First-principles data

1. monoclinic Ga3 N5 Sr3 in C2/c, no. 15: r2SCAN meta-GGA heat of formation -0.74 eV per atom
2. NaMg2F5 in Cmcm: r2SCAN meta-GGA heat of formation -3.59 eV per atom
3. In5As2Sb3 in R3m: WC heat of formation -0.10 eV per atom
4. BeNaAgSiSe4 in I-4, I-4 order with 33% unlike pairs: SOGGA (remark: doubtful: it includes the strain energy of another functional's geometry) heat of formation -0.43 eV per atom
5. 1T-MoTe2: r²SCAN+rVV10 heat of formation -0.11 eV per atom; vs experiment: MoTe2 (P21/m): formation enthalpy = -84 kJ/mol (powder, 298.15 K, quoted from O'Hare and Hope)
6. orthorhombic In2 Pd3 in Fddd, no. 70: DFT (PBEsol) heat of formation -0.35 eV per atom
7. Cu2Ag7 in I4/mmm: r2SCAN meta-GGA heat of formation 0.06 eV per atom
8. orthorhombic Ge1 Y5 in Pnma, no. 62: r2SCAN meta-GGA heat of formation -0.35 eV per atom
9. cubic C2 Fe1 Ga1 Mn6 in Fm-3m, no. 225: rMS-RPBEl (remark: doubtful: it includes the strain energy of another functional's geometry) heat of formation 0.00 eV per atom
10. cubic Cr4 Mg1 Mo1 in F-43m, no. 216: DFT-LDA heat of formation 0.15 eV per atom
11. triclinic Hf3 S2 Se3 Te1 in P1, no. 1: r²SCAN+D3(BJ) heat of formation -1.56 eV per atom
12. YZnCuSi2 in I-4m2: MS2 heat of formation -0.41 eV per atom
13. orthorhombic Cs1 Fe1 Li1 S2 in Cmme, no. 67: r2SCAN meta-GGA heat of formation -1.21 eV per atom
14. rhombohedral Co1 F6 Mg1 in R-3, no. 148: r²SCAN+U heat of formation -2.53 eV per atom
15. L12 YTl3: r2SCAN meta-GGA heat of formation -0.30 eV per atom
16. trigonal Cd1 O4 Sn1 Zn2 in P3m1, no. 156: MACE-MPA-0 (machine-learned potential) heat of formation -1.29 eV per atom
17. rhombohedral Ge2 Li5 in R-3m, no. 166: r²SCAN+rVV10 heat of formation -0.39 eV per atom
18. triclinic O16 Re1 Tc3 Tl2 in P-1, no. 2: r²SCAN+rVV10 heat of formation -1.41 eV per atom
19. hexagonal Au1 In1 Sm1 in P-62m, no. 189: r2SCAN meta-GGA heat of formation -0.87 eV per atom
20. orthorhombic Bi1 In3 in Immm, no. 71: r²SCAN+rVV10 heat of formation 0.05 eV per atom
21. monoclinic Cu3 Pd4 Sb2 in C2/m, no. 12: r2SCAN meta-GGA heat of formation -0.23 eV per atom
22. monoclinic S10 Sn1 Zr4 in C2/m, no. 12: BEEF-vdW (remark: doubtful: it includes the strain energy of another functional's geometry) heat of formation -1.36 eV per atom
23. monoclinic Ca3 Er1 O12 Ti4 in Pm, no. 6: r²SCAN+U heat of formation -3.50 eV per atom
24. triclinic C25H24AgN8O3P in P1, no. 1: r²SCAN+rVV10 heat of formation -0.01 eV per atom